Simulation summary

| Formula | Space group | System | experiment | Functional | Result |
|---|---|---|---|---|---|
| B4 MgO | - | - | MgO (Fm-3m): linear thermal expansion coefficient 10.5 10⁻⁶/K (300 K, handbook value); MgO (periclase, Fm-3m): standard entropy 26.94 J/(mol K) (298 K); MgO (phase not stated): heat capacity 37.4 J/(mol K) (273 to 373 K, mean over 0 to 100 C); MgO (rock salt, Fm-3m): Grüneisen parameter 1.515 (293 K) | PET-OMAD-S (machine-learned potential) | α_V/3 (300 K) 4.676 10⁻⁶/K; Grüneisen parameter at 300 K 0.590; molar heat capacity at constant pressure and 300 K 36.88 J/(mol K); S_298.15 30.70 J/(mol K) |
| triclinic Li6NiCo2O6F3 | No. 2 | - | - | harmonic phonons (r2SCAN+U, with PBEsol+U's Born charges) | centroid of the r2SCAN+U phonon DOS 389 cm⁻¹; highest r2SCAN+U phonon frequency 693 cm⁻¹; zero-point vibrational energy (ZPVE) calculated with r2SCAN+U 72.3 meV atom⁻¹; harmonic lattice specific heat at T = 298 K at the r²SCAN+U level 333 J/(mol K) |
| trigonal CdZn2S3 | No. 156 | - | - | DFT-PBEsol | lowest q = 0 optical phonon frequency ν_opt (minus sign if imaginary) 43.17 cm⁻¹; α_V/3 (300 K) 5.388 10⁻⁶/K; linear thermal expansion coefficient perpendicular to the c axis at 300 K 6.228 10⁻⁶/K; linear thermal expansivity along c at 300 K 3.709 10⁻⁶/K; Grüneisen parameter at 300 K 0.637; molar heat capacity at constant pressure and 300 K 136.98 J/(mol K) |
| tetragonal ordered In0.75Ga0.25N | No. 115 | - | - | DFT-PBEsol | lowest q = 0 optical phonon frequency ν_opt (minus sign if imaginary) 91.11 cm⁻¹; α_V/3 (300 K) 4.037 10⁻⁶/K; Grüneisen parameter at 300 K 0.792; molar heat capacity at constant pressure and 300 K 38.62 J/(mol K); S_298.15 42.84 J/(mol K) |
| trigonal Ga3P2As | No. 156 | - | - | DFT-PBEsol | S_298.15 171.54 J/(mol K) |
| cubic HfTc2Sb | No. 225 | element: Sb | - | PBEsol, harmonic | top-to-bottom frequency ratio of the lowest-lying gap in the PBEsol phonon spectrum (1 when there is no gap) 1; harmonic ZPVE at the GGA-PBEsol level 30.4 meV atom⁻¹; S_vib (298 K, PBEsol) 130.8 J/(mol K); vibrational heat capacity at 298 K from PBEsol harmonic phonon calculations 94.4 J/(mol K); Sb-projected mean phonon frequency from PBEsol 155 cm⁻¹; 1D u_rms (Sb, 298 K, PBEsol) 0.059 Å |
| hexagonal Cs2NaBi | No. 194 | temperature: 300 | - | PET-OMAD, anharmonic (SCPH), at 300 K (on a structure that the potential relaxed and DFT didn't) | V(300 K) from SCPH with an ML potential 47.59 Å3/atom; vibrational entropy at 300 K from SCPH with a machine-learning potential 229.2 J/(mol K) |
| Sr2Pd3Ag | P63/mmc | - | - | PBEsol, harmonic | top-to-bottom frequency ratio of the lowest-lying gap in the PBEsol phonon spectrum (1 when there is no gap) 1; harmonic ZPVE at the GGA-PBEsol level 20.8 meV atom⁻¹; S_vib (298 K, PBEsol) 253.2 J/(mol K) |
| tetragonal AgAl | No. 141 | - | - | DFT-PBEsol | lowest q = 0 optical phonon frequency ν_opt (minus sign if imaginary) 103.8 cm⁻¹; α_V/3 (300 K) 20.49 10⁻⁶/K; linear thermal expansion coefficient perpendicular to the c axis at 300 K 17.43 10⁻⁶/K; linear thermal expansivity along c at 300 K 26.61 10⁻⁶/K; Grüneisen parameter at 300 K 2.579; molar heat capacity at constant pressure and 300 K 50.16 J/(mol K) |
| hexagonal Pt2InSb | No. 187 | - | - | r2SCAN, harmonic, at constant volume | isochoric heat capacity at 298 K from r2SCAN harmonic lattice dynamics 96.8 J/(mol K) |
| Heusler TiCu2In | - | - | - | DFT-PBEsol | lowest q = 0 optical phonon frequency ν_opt (minus sign if imaginary) 137.4 cm⁻¹; α_V/3 (300 K) 13.14 10⁻⁶/K; Grüneisen parameter at 300 K 1.960; molar heat capacity at constant pressure and 300 K 98.32 J/(mol K); S_298.15 142.16 J/(mol K) |
| cubic Ba4Bi3 | No. 220 | - | - | a learned potential, quasi-harmonic to first order, at constant pressure, on a structure that the potential relaxed and DFT didn't | molar heat capacity C_p at 300 K using a machine-learning force field 177.1 J/(mol K) |